- Rb2Pt(CN)4 in Imma, interstitial H, in the growth that favours it most: r²SCAN with HSE06 band edges E_f(q = +1, EF = E_VBM) -0.55 eV, E_f(q = 0, EF = E_VBM) 1.59 eV, E_f(q = -1, EF = E_VBM) 4.56 eV
- EuOCl in R-3m: r2SCAN meta-GGA wavenumber of the lowest-lying optical phonon at the Brillouin zone centre (negative if imaginary) 82.05 1/cm
- tetragonal BaO6V4 in P4/mmm, double counting: following, bands: r2scan, kelvin: 600: r²SCAN+DMFT at 600 K magnetic-ion share of the DMFT DOS at the gap edge where that share is smaller (0 if gapless or if a wide band sets the gap) 0.00 %
- triclinic C16H14IN3S2 in P1, 4.5 GPa: r²SCAN+D3(BJ)-ATM electron band mass 2.43 mₑ
- MnCN2 in R-3m: r²SCAN+rVV10 density 3.51 g/cm³, ΔE vs. competing phases 8 meV per atom, cohesive energy (E_coh) 5.53 eV atom⁻¹
- orthorhombic AlMnP in Pnma: r2SCAN meta-GGA average interband ε₂ between 800 and 2500 nm 27
- cubic In2O3(100) deposited on tetragonal Cu2ZnGeS4(001): r²SCAN+rVV10 shortest nearest-neighbour distance across the interface 1.78 angstrom
- monoclinic GaSe5Y5 in C2/m: r²SCAN+rVV10 resistivity–mean free path product along the worst axis 151 ×10⁻¹⁶ Ω m²
- rhombohedral Li3VO4·6H2O in R3: r2SCAN meta-GGA electron effective mass in the ab plane 19 mₑ, electron effective mass along c 17 mₑ
- orthorhombic CuF7Na2V in Pnma: r²SCAN+U electron band mass 5.30 mₑ
- rhombohedral Al2As3Bi2In3 in R3m: DFT (PBEsol) wavenumber of the lowest-lying optical phonon at the Brillouin zone centre (negative if imaginary) 19.74 1/cm
- tetragonal FPb3Sr5 in I4/mcm: r2SCAN meta-GGA elastic constant C11 60.5 GPa, elastic constant C12 16.3 GPa, elastic constant C13 21.8 GPa, elastic constant C33 46.3 GPa, elastic constant C44 25.4 GPa, elastic constant C66 24.1 GPa
- monoclinic CuO5Se2 in C2/c, for T = 300 K: r²SCAN+rVV10 wavenumber below which modes carry 50% of the heat in a polycrystal with 100 nm grains 54 1/cm, wavenumber below which modes carry 90% of the heat in a polycrystal with 100 nm grains 317 1/cm
- RbBa4Sb3O in I4/mcm: r²SCAN+rVV10 one-dimensional rms displacement of Rb atoms at 298 K 0.159 angstrom, one-dimensional rms displacement of Ba atoms at 298 K 0.117 angstrom, one-dimensional rms displacement of Sb atoms at 298 K 0.115 angstrom, one-dimensional rms displacement of O atoms at 298 K 0.122 angstrom
- CuPt-ordered AsIn2P in R3m: r²SCAN+rVV10 In 5s electron count per atom (filled states) 1.0, centre of gravity of the occupied In 5s states with respect to the top of the valence band -6.02 eV, In 5p electron count per atom (filled states) 1.7, As 4s electron count per atom (filled states) 1.5, centre of gravity of the occupied As 4s states with respect to the top of the valence band -10.58 eV, As 4p electron count per atom (filled states) 3.8
- hexagonal AuCaP in P63/mmc: HSE06 hybrid DFT (remark: doubtful: it includes the strain energy of another functional's geometry) E_form -0.93 eV atom⁻¹
- NiP2Se6 in C2: r²SCAN+rVV10 shifted to the HSE06 gap refractive index n (λ → ∞) 3.93, high-frequency relative permittivity 15.4, n at 589 nm 2.16, long-wavelength birefringence 0.866, optical birefringence at 589 nm 0.498, absorption threshold for vertical transitions at α = 1 μm⁻¹ 0.94 eV
- orthorhombic BeS2Zn (010) surface in Pmn21, film thickness 7.2 Å: PET-OMat-S (machine-learned potential) surface energy 0.46 J/m²
- tetragonal Pd12WZn3 in P4/mmm: r2SCAN meta-GGA electric field gradient (EFG) Vzz at tungsten nuclei 1.90 ×10²¹ V/m², W quadrupolar asymmetry parameter ηQ 0.00
- rhombohedral InLuO6Sr3 in R-3c: an estimate of Ce³⁺'s light (PBEsol ΔSCF and a learned potential's force constants, scaled to measurement) estimated Ce³⁺ 5d–4f photoluminescence (PL) energy 2.39 eV
- rhombohedral F6PdSr in R-3: r2SCAN meta-GGA B/G 2.27, longitudinal elastic wave velocity (vl) 2.72 km s⁻¹, transverse acoustic velocity 1.43 km s⁻¹, average sound velocity 1.60 km s⁻¹, Debye temperature 193 K, amorphous limit of the lattice thermal conductivity 0.51 W/m·K
- Pt2PdSn in P4/mmm, (111) surface, ending in Pt2PdSn over Pt2PdSn: r2SCAN meta-GGA surface energy 1.41 J/m²
- monoclinic BaCrCuSe3 in P21/m: r2SCAN meta-GGA θCW 215 K
- cubic Mo3Ga(110)/sillenite Bi12GeO20(110) contact: r²SCAN+rVV10 with HSE06 band edges (remark: this method failed a lab check: a barrier's change between two metals on one substrate) ΦBn 1.17 eV, ΦBp 2.20 eV